Calculated properties

When ZrPd<sub>4</sub>Au<sub>3</sub> (I4/mmm) is calculated with r2SCAN meta-GGA, the asymmetry parameter η of the Zr EFG tensor is 0.00, the zz component of the Pd electric-field-gradient tensor in its principal axis system is -6.45 ×10²¹ V/m² and the asymmetry parameter η of the Pd EFG tensor is 0.04.
When V<sub>Pd</sub> (q = 0) in Pt<sub>9</sub>Pd<sub>2</sub>Sb (P4/mmm) (24-atom cell, from the pure elements) is calculated with BEEF-vdW (remark: doubtful: it includes the strain energy of another functional's geometry), the E<sub>form</sub> is 0.46 eV.
When Sr2CaNpO6 (P21/c) is calculated with r2SCAN+U, the modulus of the Np atomic spin moment with SO coupling is 0.97 Bohr magnetons and the net spin magnetic moment including spin–orbit interaction is 0.95 μB per formula unit.
We ran a learned potential on non-crystalline Ge–Te (35 at.% Ge and 65 at.% Te) and found that its ρ<sub>mass</sub> is 5.313 g cm⁻³, its atomic density (N) is 29.53 atoms/nm³ and its ⟨CN⟩ is 2.821.
When BaAgAsTe3 (#11) is calculated with r2SCAN+SOC, the spin-orbit-induced spin splitting in the valence band is 0.00 meV, the valence-band spin-splitting constant is 0.00 eV Å, the spin-splitting energy ΔE (CB) is 0.00 meV and the SOC-induced spin-splitting parameter α (conduction band) is 0.00 eV Å.
We ran r2SCAN meta-GGA on SrAu<sub>4</sub>Al<sub>8</sub>Si (P4mm) (remark: metallic, and in good metals electrons carry most of the heat) and found that its B/G ratio is 2.11, its longitudinal wave velocity is 4.89 km s⁻¹, its transverse acoustic velocity is 2.64 km s⁻¹, its average elastic wave velocity v<sub>m</sub> is 2.94 km s⁻¹, its T<sub>D</sub> is 329 K and its amorphous limit of the lattice thermal conductivity is 0.80 W/m-K.
We ran r2SCAN meta-GGA on a neutral Cr vacancy in La2Cr2CSi2 (I4/mmm) (35-atom cell) and found that its max. displacement of host atoms is 0.168 angstrom.
When Bi<sub>3</sub>Te<sub>4</sub> (R-3m) is calculated with r2SCAN+rVV10, the ΔH<sub>f</sub> is -0.19 eV per atom.
We ran rev-vdW-DF2 on H2MnO2 (C2/m) (-3% biaxial strain in the (001) plane) and found that its mean atomic volume is 8.5 Å^3/atom. Experimentally, unstrained H2MnO2 (P-3m1) has a volume of 8.20 Å³/atom (300 K, diffraction).
When NaMn<sub>2</sub>P<sub>2</sub> (P-3m1) is calculated with r2SCAN meta-GGA, the elastic shear modulus is 22 GPa and the E is 57 GPa.
We ran r2SCAN meta-GGA on K<sub>3</sub>HCl<sub>2</sub> (P-3m1) (-1.5% uniaxial strain along [11-20]) and found that its min. optical phonon freq. at Γ (imag. as negative) is 67.90 cm-1, its average electronic part of the relative permittivity is 2.347 and its long-wavelength index of refraction (isotropic average) is 1.532.
We ran r2SCAN meta-GGA on Ba<sub>3</sub>RuO<sub>6</sub> (P2<sub>1</sub>/c) and found that its maximum hopping amplitude t<sub>max</sub> of the frontier d bands is 0.068 eV, its frontier d-level spread is 0.08 eV, its energy width W of the d bands nearest the Fermi level is 0.78 eV and its dimension of the network formed by the dominant hoppings t<sub>ij</sub> is 3.